DFT results

Crystal & Space group & Method & Remark & Compression modulus [GPa] & lab value \\
\hline
Pt₅InGe & P4/mmm & DFT (r2SCAN) & - & 211 & - \\
LiMnAs & P4/nmm & DFT (r2SCAN) & - & 48 & - \\
Cu₂MnAlTe₄ & I4̄2m & r2SCAN+rVV10 & - & 54 & - \\
Cs₂HgCl₄ & Pnma & r2SCAN, Reuss's bound, as under hydrostatic pressure & - & 9 & - \\
Ba₂AgN & R3m & DFT-PBEsol & - & 34 & - \\
SrCd₂Sb₂ & P3̄m1 & r2SCAN+rVV10 & - & 45 & - \\
L21 Ni₂MnSn & - & DFT (r2SCAN) & - & 153 & - \\
BaSrCuO3 & C2/m & DFT (r2SCAN) & - & 99 & - \\
ZrFe3Si2 & C2/m & DFT (r2SCAN) & - & 156 & - \\
delta-YH2 & Fm-3m & DFT (r2SCAN) & - & 85 & bulk modulus = 85.34 GPa (polycrystal, resonant ultrasound spectroscopy) \\
Mg₂PtSn₂ & P1̄ & DFT (r2SCAN) & - & 57 & - \\
C₅H₁₁CuNO₇S & P2₁ & r2SCAN+rVV10 & - & 23 & - \\
BaLa₂Mg₉ & R3̄m & DFT (r2SCAN) & - & 33 & - \\
Th3AsN3 & R-3 & DFT (r2SCAN) & - & 105 & - \\
V₆GeSb & Pm3̄ & DFT (r2SCAN) & - & 192 & - \\
Zn₄In₈Se₁₅S & P3m1 & DFT (r2SCAN) & - & 37 & - \\
Cd₂P₃Cl & C2/c & DFT (r2SCAN) & - & 49 & - \\
Sc8Au6InSn & C2/m & PET-OMAD-S (machine-learned potential) & - & 97 & - \\
NaY₂Au₄ & I4/mmm & DFT (r2SCAN) & - & 40 & - \\
Sr₇Ga₁₆CrTe₁₆Se₁₆ & P2 & DFT (r2SCAN) & - & 28 & - \\
Pd3P & Pnma & DFT-PBEsol & - & 184 & - \\
MnSe & P63/mmc & CHGNet 0.3.0 (machine-learned potential) & not the ground state; doubtful: it relaxed to a cell whose proportions differ from the given one's by over 8% & 55 & - \\
DyCuOSe & P4/nmm & DFT (r2SCAN) & - & 94 & - \\
NdSe₂ & P2₁/c & r2SCAN+rVV10 & - & 74 & - \\
HfZr2O6 & Cm & MACE-MPA-0 (machine-learned potential) & - & 140 & - \\
TbFeSi & P4/nmm & DFT (r2SCAN) & - & 93 & - \\
HfAgZn₂ & Fm3̄m & PBEsol+SOC & - & 123 & - \\
Gd₂TiO₅ & Pnma & DFT (r2SCAN) & - & 142 & - \\
Ga₂Te₅ & Cc & r2SCAN+rVV10 & - & 20 & - \\
CaMg₂ZnF₈ & Cmmm & DFT (r2SCAN) & - & 97 & - \\
LiFeP3O9 & P212121 & r2SCAN+U & - & 77 & - \\
ScTeS & Cmcm & r2SCAN+rVV10 & - & 53 & - \\